According to lab measurements, Pt12Si5 (Pt12Si5 type, P4/n, 68 atoms per cell) has a cell volume of 994 Å³.
According to lab measurements, NaSi2N3 (Cmc21, Z = 4, 293 K, diffraction) has a cell volume of 254.1 Å³.
According to lab measurements, CaMn2P2 (trigonal CaAl2Si2-type, P-3m1, Z = 1, 293 K, single crystal XRD) has a cell volume of 99.55 Å³.
In the laboratory, PrCd3 (Fm-3m, 16 atoms per cell, powder X-ray diffraction) shows a cell volume of 373.5 Å³.
According to lab measurements, SiO2 (P3221, 9 atoms per cell, 298 K, diffraction) has a cell volume of 113 Å³.
According to lab measurements, C5N6O3 (Pbca, Z = 8, 293 K, diffraction) has a cell volume of 1510 Å³.
In the laboratory, KCa2Fe4As4F2 (12442 type, I4/mmm, 26 atoms per cell) shows a cell volume of 463.9 Å³.
According to lab measurements, Ce5Rh4 (Pnma, Z = 4, diffraction) has a cell volume of 840 Å³.
In the laboratory, C7H3BrO (P-1, 48 atoms per cell, 100 K, diffraction) shows a cell volume of 571.6 Å³.
In the laboratory, CdTe (F-43m, 8 atoms per cell, diffraction) shows a cell volume of 272.1 Å³.
In the laboratory, GdB6 (Pm-3m, Z = 1, polycrystal) shows a cell volume of 69.25 Å³.
According to lab measurements, Ge (Fd-3m, 8 atoms per cell) has a cell volume of 181.3 Å³.
According to lab measurements, LaFeSi (tetragonal layered 111-type, P4/nmm, Z = 2, powder X-ray diffraction) has a cell volume of 120.9 Å³.
In the laboratory, LiGaSe2O6 (I-42d, 80 atoms per cell, 173 K, diffraction) shows a cell volume of 1092 Å³.
In the laboratory, Al2Fe3Si3O12 (Ia-3d, Z = 8, diffraction) shows a cell volume of 1521 Å³.
According to lab measurements, NdOs4As12 (filled skutterudite, Im-3, 34 atoms per cell) has a cell volume of 620.5 Å³.